Cd5Se3Te2 (Imm2), +0.8% biaxial strain in the (010) plane / r2SCAN meta-GGA (remark: without LO-TO splitting) / highest zone-center phonon 187 cm⁻¹
AlNiFrF₆ (Imma, no. 74) / r2SCAN+U (remark: without LO-TO splitting) / highest zone-center phonon 617 cm⁻¹
Pt₆Pd (R3̄m, no. 166) / PET-OMat-S (machine-learned potential) (remark: without LO-TO splitting) / highest zone-center phonon 167 cm⁻¹
MoCa₃O₆ (C2/m, no. 12) / r2SCAN meta-GGA (remark: has imaginary modes; without LO-TO splitting) / highest zone-center phonon 794 cm⁻¹
Pb3FeF9·H2O (P-1) / r2SCAN+U (remark: without LO-TO splitting) / highest zone-center phonon 3605 cm⁻¹
HgBaKSb (F4̄3m, no. 216) / DFT (PBEsol) (remark: without LO-TO splitting) / highest zone-center phonon 125 cm⁻¹
Au₂K₂Se₃S (Amm2, no. 38) / PET-OMat-S (machine-learned potential) (remark: without LO-TO splitting) / highest zone-center phonon 298 cm⁻¹
CuNiRuTa (Pmmm, no. 47), -1.6% biaxial strain parallel to (001) / HSE06 hybrid DFT (remark: without LO-TO splitting) / highest zone-center phonon 262 cm⁻¹
InNaS₂ (P3m1, no. 156) / PET-OMat-S (machine-learned potential) (remark: without LO-TO splitting) / highest zone-center phonon 291 cm⁻¹; vs experimental value: InNaS2 (rhombohedral layered, R-3m): highest zone-centre phonon = 293 cm⁻¹ (film, 300 K, Raman)